Simulation summary

HSE run on rhombohedral Hf-Fe-Sn compound Hf₃Fe₄Sn [No. 166] finished: E_form = 0.13 eV atom⁻¹
r²SCAN+rVV10 run on Ag2HgSnSe2S2 [C2] (remark: may be too low, without LO-TO splitting) finished: maximum phonon wavenumber = 339 cm-1
rigid-ion Morse (force field) run on Mg2GeO4 [P-3m1] finished: volume = 11.4 A^3/atom [experimental value: Mg2GeO4 (Fd-3m): volume = 10.01 Å³/atom (diffraction)]
r²SCAN+rVV10 run on tetragonal Ba₂HI₂F [No. 115] finished: ΔE_hull = 0.0 meV per atom, energy of cohesion = 4.12 eV atom⁻¹, volumetric mass density = 5.35 g/cm³, SOC-corrected formation energy = -2.346 eV atom⁻¹
HSE12s run on tetragonal MgCo₂B₂ (magnesium cobalt boride) [No. 139] finished: second-order elastic constant C33 = 227.4 GPa, second-order elastic constant C44 = 101.7 GPa, Hill-averaged Poisson ratio = 0.212, longitudinal wave velocity of the polycrystalline aggregate = 7.403 km/s, polycrystalline shear wave velocity = 4.477 km/s, θD from elastic constants = 696.3 K
r²SCAN+rVV10 run on Tl3InO3 [P21/m] finished: minimum indium–oxygen bond distance d_min = 2.14 angstrom, minimum thallium–oxygen bond distance d_min = 2.39 angstrom
r²SCAN run on tetragonal Y₂NiIr₃P₄ (yttrium nickel iridium phosphide) [No. 115] finished: interband ε2 averaged over 800–2500 nm = 28
r²SCAN+rVV10 run on La4SnBiO [Cmcm] finished: electronic DOS at the Fermi energy = 0.57 per eV per atom
r²SCAN+rVV10 run on amorphous Ge8As5Se71S16 (remark: a learned potential made the glass) finished: gravimetric density = 3.902 g/cm³, elastic modulus (E) = 12.299 GPa, average number of nearest neighbors per atom = 2.210, average nearest-neighbor bond length = 2.332 angstrom, formation energy relative to the pure elements = 0.003 eV atom⁻¹
r²SCAN+rVV10 run on monoclinic La₆Bi₃As₂Te [No. 12] finished: compression modulus = 60 GPa
r²SCAN+rVV10 run on F-43m ZnS(110) on R-3m AgScO2(01-12) finished: W_sep = 0.606 J/m², shortest interatomic distance across the interface = 2.04 angstrom, interfacial dipole = 0.894 eV
r²SCAN+rVV10 run on monoclinic Cs₃LiU₂S₆ (cesium lithium uranium sulfide) [No. 12] finished: Bader volume averaged over Cs sites = 35.2 Å³, Bader volume averaged over Li sites = 4.5 Å³, Bader volume averaged over U sites = 19.8 Å³, Bader volume averaged over S sites = 32.6 Å³
vdW-DF2 run on orthorhombic Sr-Pd-Ni-Al compound SrPdNiAl₅ [No. 44] (remark: doubtful: it includes the strain energy of another functional's geometry) finished: E_form = -0.58 eV atom⁻¹
B1WC run on orthorhombic CaMgN₁₂ (calcium magnesium nitride) [No. 22] finished: calculated bandgap = 4.33 eV
GGA-PBEsol run on BeAs2 [C2/c] (remark: doubtful: the gap is so narrow that the bands may be inverted) finished: me* = 0.13 m0
r²SCAN+rVV10 run on hexagonal Co(0001) covered by W(111) (Im-3m) finished: W_sep = 4.35 J/m², shortest interatomic distance across the interface = 2.46 angstrom, contact potential difference Φ(film) − Φ(substrate) = -0.764 eV
r²SCAN run on orthorhombic Na-Pd-Tl compound NaPd₂Tl₃ [No. 63] finished: volumetric mass density = 10.55 g/cm³, decomposition energy (negative if stable) = 11 meV per atom, energy of cohesion = 2.80 eV atom⁻¹, Fermi-level density of states = 0.48 per eV per atom
r²SCAN+rVV10 run on monoclinic La₆Sb₃AsS₂ [No. 12] finished: spectral reflectance R(λ) at 450 nm = 33 %, spectral reflectance R(λ) at 550 nm = 31 %, spectral reflectance R(λ) at 633 nm = 31 %, spectral reflectance R(λ) at 650 nm = 31 %
r²SCAN+U+rVV10 run on C3H9F6N3O2V2 [P2221], (110) surface, ending in HF over HF and H2F, from the bulk band edges finished: valence band maximum below the vacuum level = 6.23 eV
r²SCAN + spin-orbit coupling run on NZP-type RbZr₂(AsO₄)₃ finished: valence-band spin splitting = 0.00 meV, coefficient α of the SOC-induced valence-band spin splitting = 0.00 eV Å, conduction band spin-splitting energy = 0.00 meV, conduction band spin splitting parameter αc = 0.00 eV Å
r²SCAN run on tetragonal Ra₂ScO₃F [No. 107], at T = 300 K finished: lattice thermal conductivity (kL) = 4.4 W/mK, isotopically pure lattice thermal conductivity = 4.4 W/mK, phonon thermal conductivity for a grain size of 100 nm = 2.8 W/mK, lattice thermal diffusivity = 2.1 mm²/s, constant-volume heat capacity = 2.05 MJ/(m³ K), heat-capacity-weighted anharmonic linewidth-to-frequency ratio in percent = 2.8
r²SCAN run on Nb3Be3Ga2 [Cmcm] finished: number of interstitial electrons per formula unit = 0.64
HSE06 + spin-orbit coupling run on CdTe/Hg₀.₂₅Cd₀.₆₂₅Mg₀.₁₂₅Te interface, (001) orientation, at the in-plane lattice constant of CdTe finished: conduction band offset ΔEc (positive if lower in the first layer) = -0.240 eV, valence band offset ΔEv (positive if lower in the second layer) = -0.052 eV, calculated Eg(first layer) = 1.266 eV, calculated Eg(second layer) = 0.974 eV
r²SCAN run on monoclinic RbCuAl(PO₄)₂ [No. 14] finished: elastic constant C46 = -6.5 GPa
HSE06+BSE run on Rb2TeO3 [P321], +1.5% biaxial strain in the (0001) plane finished: binding energy of the first direct exciton = 1.857 eV, lowest bright exciton energy = 3.388 eV, BSE refractive index at 589 nm = 1.819
r²SCAN run on tetragonal PuSF [No. 129] finished: F 2p electron count per atom (filled states) = 5.5, F 2p-band center vs. EF (occupied states) = -7.09 eV
r²SCAN run on MgHgGe2P4 [I-4] finished: volumetric mass density = 4.62 g/cm³, decomposition energy (negative if stable) = 41 meV per atom, energy of cohesion = 3.14 eV atom⁻¹
r²SCAN+rVV10 run on 2D heterostructure MoSeTe/WSSe finished: binding energy per unit area = 17.61 meV/Å², vertical distance between the layers = 3.779 angstrom, interfacial dipole = -0.039 eV
r²SCAN run on rhombohedral La₂FeZnO₆ (lanthanum iron zinc oxide) [No. 148] (remark: doubtful) finished: volume = 11.9 A^3/atom
PET-OMAD-S (machine-learned potential) run on orthorhombic In₄AlPAs₄ [No. 44], +3% axial strain in the [100] direction finished: lowest ω_opt(Γ) (< 0 if imaginary) = 44.21 cm-1
r²SCAN+rVV10 run on trigonal HgNpSnBr₆ (mercury neptunium tin bromide) [No. 149] finished: Hg 5d electron count per atom (filled states) = 10, normalized first moment of the occupied Hg 5d projected density of states about the VBM = -4.63 eV, Np 6d electron count per atom (filled states) = 2.2, Np 5f electron count per atom (filled states) = 3.9, normalized first moment of the occupied Np 5f projected density of states about the VBM = -1.79 eV, Sn 5s electron count per atom (filled states) = 2.0
r²SCAN + spin-orbit coupling run on rhombohedral Hg₅Te₄S [No. 160], valence-band holes (remark: The undoped crystal's own electrons and holes change the coefficient by 10 μV/K or more up to 10¹⁹ per cm³ at 300 K, up to 10²⁰ at 600 K and up to 10²⁰ at 900 K, and the second set's often at heavier doping and lower temperature too. Those values, of which some even have their sign reversed, hang on the gap, and on giving electrons and holes the same relaxation time. r2SCAN usually makes a gap too narrow) finished: 300 K Seebeck coefficient when doped to 1e+18 carriers per cubic centimeter = 28 μV K⁻¹, 300 K Seebeck coefficient when doped to 1e+19 carriers per cubic centimeter = 101 μV K⁻¹, 300 K Seebeck coefficient when doped to 1e+20 carriers per cubic centimeter = 78 μV K⁻¹, 300 K Seebeck coefficient when doped to 1e+21 carriers per cubic centimeter = 25 μV K⁻¹